DFT results

We ran r²SCAN on Ba2ScPd4Sb3 [P-4m2] and found that its colour CIELAB (L*) is 71, its colour CIELAB (a*) is -3, its colour CIELAB (b*) is 6 and its colour CIELAB (C*) is 7. We ran GGA-PBEsol on orthorhombic Bi$_{2}$OS$_{2}$ [Ibam, #72] ([100]–[001] shear strain: +4.5%) and found that its calculated smallest direct gap is 1.485 eV. In experiments on Bi2OS2 (P4/nmm), the optical gap is 0.99 eV (from a Tauc plot that assumes a direct transition, at an unstated temperature, by diffuse reflectance, on a powder). We ran r²SCAN on tetragonal FeCo$_{2}$Pt$_{9}$ [P4/mmm, #123] and found that its states at the Fermi level is 0.72 per eV per atom. When alpha-zinc chloride is calculated with r²SCAN+rVV10, the distance to the next valence band is 0.00 eV. When the (010) surface of HfSe5 [Cmcm] is calculated with r²SCAN+rVV10, the surface ionization energy is 5.27 eV. When tetragonal Sr$_{2}$Au$_{4}$ZnSn$_{3}$ [P$\bar{4}$m2, #115] is calculated with r²SCAN, the quadrupole coupling size (Zn) is 3.39 MHz and the highest NQR line (Zn) is 1.02 MHz. When monoclinic CuGaAl$_{4}$ [C2/m, #12] is calculated with r²SCAN, the electrons per atom (filled shells, Cu 3d) is 9.7, the band centre from the Fermi level (filled shells, Cu 3d) is -3.69 eV, the electrons per atom (filled shells, Ga 4s) is 1.2, the band centre from the Fermi level (filled shells, Ga 4s) is -6.15 eV, the electrons per atom (filled shells, Ga 4p) is 2.3 and the band centre from the Fermi level (filled shells, Ga 4p) is -4.51 eV. We ran r²SCAN on cubic Ni$_{2}$CdIn [Fm$\bar{3}$m, #225] and found that its volume is 14.8 Å³/atom. When the monoclinic Bi$_{3}$CuO$_{6}$(110) surface [P2/m, #10] (O-terminated, with O and BiO beneath) is calculated with r²SCAN, the surface energy is 0.43 J/m2. We ran rVV10 on HoCoO3 [Pnma] and found that its formation energy is -2.53 eV/atom. We ran r²SCAN on hexagonal Sc$_{3}$Pd$_{2}$Au$_{3}$ [P$\bar{6}$2m, #189] and found that its plasma frequency is 3.45 eV, its rms Fermi velocity is 3.33 ×10⁵ m/s, its resistivity times mean free path is 17.0 ×10⁻¹⁶ Ω m², its lowest plasma frequency is 3.01 eV, its highest plasma frequency is 4.19 eV and its resistivity times mean free path along best axis is 13.9 ×10⁻¹⁶ Ω m². When TlInSeCl6 [I-4] is calculated with HSE, the calculated smallest direct gap is 3.155 eV. When GaBP2 [P3m1] (-3% biaxial strain in the (0001) plane) is calculated with HSE, the lowest optical phonon at the zone centre (negative if imaginary) is 70.57 cm⁻¹. We ran r²SCAN+U on monoclinic Tl$_{2}$U$_{3}$MoO$_{12}$ [C2/m, #12] and found that its nearest neighbours (U–O) is 1.96 Å, its nearest neighbours (Mo–O) is 1.99 Å and its nearest neighbours (Tl–O) is 2.84 Å. We ran r²SCAN+rVV10 and r²SCAN on 3R-WSe2 [R3m] and found that its elastic constant (C11) is 204 GPa, its elastic constant (C12) is 43.1 GPa, its elastic constant (C13) is 13.5 GPa, its elastic constant (C33) is 43.6 GPa, its elastic constant (C44) is 14.3 GPa and its elastic constant (C14) is 3.5 GPa. When orthorhombic Ba$_{3}$In$_{4}$ [Immm, #71] is calculated with r²SCAN, the formation energy is -0.58 eV/atom.